Calculated properties

According to r2SCAN+U+rVV10, Na2MnCl6 (sodium manganese chloride) [R-3, rhombohedral] has a magnitude of CQ(Mn) of 0.311 MHz, a highest Mn NQR frequency of 0.093 MHz, an EFG Vzz (Cl) of 19.1 ×10²¹ V/m², an electric field gradient asymmetry η at the chlorine nucleus of 0.04, a magnitude of CQ(Cl) of 37.6 MHz and a highest Cl NQR frequency of 18.8 MHz.
According to DFT (r2SCAN), CoU2S5 (cobalt uranium sulfide) [C2/c, monoclinic] has an unsigned on-site spin magnetic moment (Co, w/ SOC) of 1.19 μB, an unsigned on-site spin magnetic moment (U, w/ SOC) of 1.74 μB and a total ms (with SOC) of 4.80 μB per formula unit.
According to DFT (r2SCAN), Sc6CrSb2 [P-62m] has an orbital-resolved DOS at EF for Sc 3d (eV⁻¹ per Sc atom) of 0.34, an orbital-resolved DOS at EF for Cr 3d (eV⁻¹ per Cr atom) of 0.11, an orbital-resolved DOS at EF for Sb 5s (eV⁻¹ per Sb atom) of 0.003 and an orbital-resolved DOS at EF for Sb 5p (eV⁻¹ per Sb atom) of 0.027.
According to DFT (r2SCAN), Li2Sr8B20O36(B2O5)(OH)2 [P-1, triclinic] has an elastic modulus c44 of 29.8 GPa, an elastic modulus c55 of 72.7 GPa, an elastic modulus c66 of 31.5 GPa, an elastic modulus c14 of 3.4 GPa, an elastic modulus c15 of -0.5 GPa and an elastic modulus c16 of -0.2 GPa.
According to r2SCAN+rVV10, PbSe2 [I4/mcm] has an E_f of -0.42 eV atom⁻¹.
According to r2SCAN+U, NaMnP2O7 [P2_1, monoclinic] has an average Bader volume of Na of 9.1 Å^3, an average Bader volume of Mn of 7.9 Å^3, an average Bader volume of P of 2.8 Å^3 and an average Bader volume of O of 15.6 Å^3.
At the hybrid DFT (HSE06) level, Ba3Ir2O9 (barium iridium oxide) [R-3c, rhombohedral] shows a calculated band gap of 2.32 eV.
According to DFT (r2SCAN), MgGeTl2In2O8 [Cm, monoclinic] has a ρ_calc of 7.074 g/cm^3, a mean NN distance of 2.016 Å, a cell parameter a of 10.82 Å, a b of 6.618 Å, a lattice constant c of 6.920 Å and an angle β between the conventional lattice vectors a and c of 125.1 deg.
According to DFT (r2SCAN), intermetallic ZrPtCuIn [F-43m, cubic] has a ratio of absorption cross-section to particle volume for a small sphere suspended in water at wavelengths of 400 to 700 nm of 13 μm²/μm³ and a ratio of absorption cross-section to particle volume for a small sphere suspended in water at wavelengths of 700 to 1350 nm of 3.4 μm²/μm³.
According to r2SCAN+U, Li2Cu2F5 (lithium copper fluoride) [P-1, triclinic] has a shortest Cu–F bond length of 1.82 Å and a shortest Li–F bond length of 1.90 Å.
At the DFT (r2SCAN) level, the amorphous SiO2/largely crystalline HfO2 stack with an C–Ta oxide layer, 50% C and 50% Ta (remark: a learned potential made the glass) shows a ΔVT of -0.280 V and an added stack thickness Δt of 3.643 Å.
At the LDA (VWN) level, intermetallic MnFeAl2 [P4/mmm, tetragonal] (+2% biaxial strain in (100), no Poisson relaxation) shows a magnetic moment per atom of 0.59 μ_B/atom. In experiments on unstrained MnFeAl2 (alloy, Pm-3m), the saturation moment per atom is 0.4725 μB (5 K, vibrating sample magnetometry).
At the DFT (r2SCAN) level, KNd(NH2)4 [C2/c, monoclinic] shows a shortest N–H bond length of 1.02 Å, a shortest Nd–N bond length of 2.45 Å and a shortest K–N bond length of 2.89 Å.
At the DFT (r2SCAN) level, Al4GeS7 [Pmn2_1, orthorhombic] shows a total (electronic + ionic) dielectric constant of 8.4.
According to r2SCAN+D3(BJ), a sheet of Sc2PTe2 [R-3m] (3 layers) has a cleavage energy of 0.42 J/m^2.
According to r2SCAN+rVV10 shifted to the HSE06 gap, AgGaCl5 (silver gallium chloride) [C2/c, monoclinic] has a static index of refraction (electronic only) of 2.22, a high-frequency dielectric constant of 4.93, a n at 589 nm of 2.00, a birefringence Δn at long wavelengths of 0.832, an optical birefringence at 589 nm of 0.701 and an E_onset (direct absorption, α = 1/μm) of 1.50 eV.
At the r2SCAN+rVV10 with HSE06 band edges level, ML zirconium nitride chloride on a ruthenium aluminide (110) electrode (remark: this method failed a lab check: a barrier's change between two contacts, against spectra) shows a ΦBn of 0.167 eV and a ΦBp of 2.71 eV.
At the r2SCAN+rVV10 level, As3TeSe6 [P2_1/m, monoclinic] shows a ρ_calc of 5.39 g/cm^3, an energy above the lowest-energy combination of other phases of 80 meV atom⁻¹, a cohesive energy (E_coh) of 2.82 eV atom⁻¹ and a DOS at the Fermi level of 0.16 per eV per atom.
According to DFT (r2SCAN), Ta2V3Ge (tantalum vanadium germanide) [P6_3/mmc, hexagonal] has a volume per atom of 14.9 Å³/atom.
According to r2SCAN+rVV10, Rb2AcUTe4 (rubidium actinium uranium telluride) [P2/m, monoclinic] has a hole effective mass along the b axis of 2.1 mₑ and a hole mass 3° off the a-axis of 6.2 mₑ.
According to PBEsol0, In2GaAlSb3As [P1, triclinic] ((001) plane strained biaxially by +2%) has a calculated Eg (direct) of 1.328 eV, a strain energy Es of 6.061 meV atom⁻¹ and a mean biaxial stress (tension positive) of 1.627 GPa.
According to optB88-vdW, WPtAg [P4/nmm] (remark: without LO-TO splitting) has a maximum zone-center phonon frequency (no LO-TO splitting) of 211 cm⁻¹.
At the DFT (r2SCAN) level, Ca2GaSi (calcium gallium silicide) [P2_1/m, monoclinic] (remark: metallic, and in good metals electrons carry most of the heat) shows a B/G of 1.31, a longitudinal sound velocity of 5.78 km/s, a shear sound velocity of 3.56 km/s, a mean acoustic wave velocity of 3.93 km/s, a θ_Debye of 400 K and a theoretical minimum κL of 0.84 W/mK.
According to hybrid DFT (HSE06), a neutral gallium vacancy defect in intermetallic Sc3Ga [Pm-3m, cubic] (32-atom host supercell) has an electronic DOS in a window of about ±0.4 eV centered on the Fermi energy of 1.182 states/eV per atom.